Within r2SCAN, ordered Ge0.75Si0.25 in P-4m2 is found to have an atomic volume of 22 Å3/atom. ordered SnSe0.5S0.5 in P-1 (4/4 superlattice) was studied in r2SCAN+rVV10, where its atomic volume equals 26 Å3/atom. helvine (Mn4Be3Si3O12S) was studied in vdW-DF2, where its atomic volume equals 13 Å3/atom. In experiments on Mn4Be3Si3O12S (P-43n), the volume is 12.14 Å³/atom (diffraction). Within PET-MAD-S 1.6 (machine-learned potential), wurtzite AlSb in P63mc is found to have an atomic volume of 30 Å3/atom. When AlSb (F-43m) is measured, the volume is 28.86 Å³/atom (diffraction). Within r2SCAN, Bi2Pb2Pd5CoSe4 in C2 is found to have an atomic volume of 22 Å3/atom. rhodium platinum germanide (RhPt6Ge) in Fmmm was studied in r2SCAN, where its atomic volume equals 15 Å3/atom. Within r2SCAN, Pd3Au intermetallic in I4/mmm is found to have an atomic volume of 16 Å3/atom. cesium gold tin sulfide (Cs2Au2SnS4) in Fddd was studied in r2SCAN+rVV10, where its atomic volume equals 30 Å3/atom. Experimentally, it has a volume of 29.98 Å³/atom (diffraction). Sn4C2TeSe in P-6m2 was studied in r2SCAN+rVV10, where its atomic volume equals 20 Å3/atom. Ga2AgAsSe2 in I-4m2 was studied in r2SCAN, where its atomic volume equals 24 Å3/atom. Within PET-MAD-S 1.6 (machine-learned potential), Cu2Al intermetallic in Immm (remark: doubtful: it relaxed to a cell whose proportions differ from the given one's by over 8%) is found to have an atomic volume of 12 Å3/atom. Within r2SCAN, CuMoO4-III in P-1 is found to have an atomic volume of 11 Å3/atom. As measured, it has a volume of 11.13 Å³/atom (diffraction). Within r2SCAN+rVV10, AsS2 in C2/m is found to have an atomic volume of 22 Å3/atom. AuAsO4 in I-4 was studied in r2SCAN, where its atomic volume equals 14 Å3/atom. C13H19NO2 in P-1 was studied in r2SCAN+rVV10, where its atomic volume equals 8 Å3/atom. Na3Np3ZrS8 in R-3m was studied in r2SCAN, where its atomic volume equals 25 Å3/atom.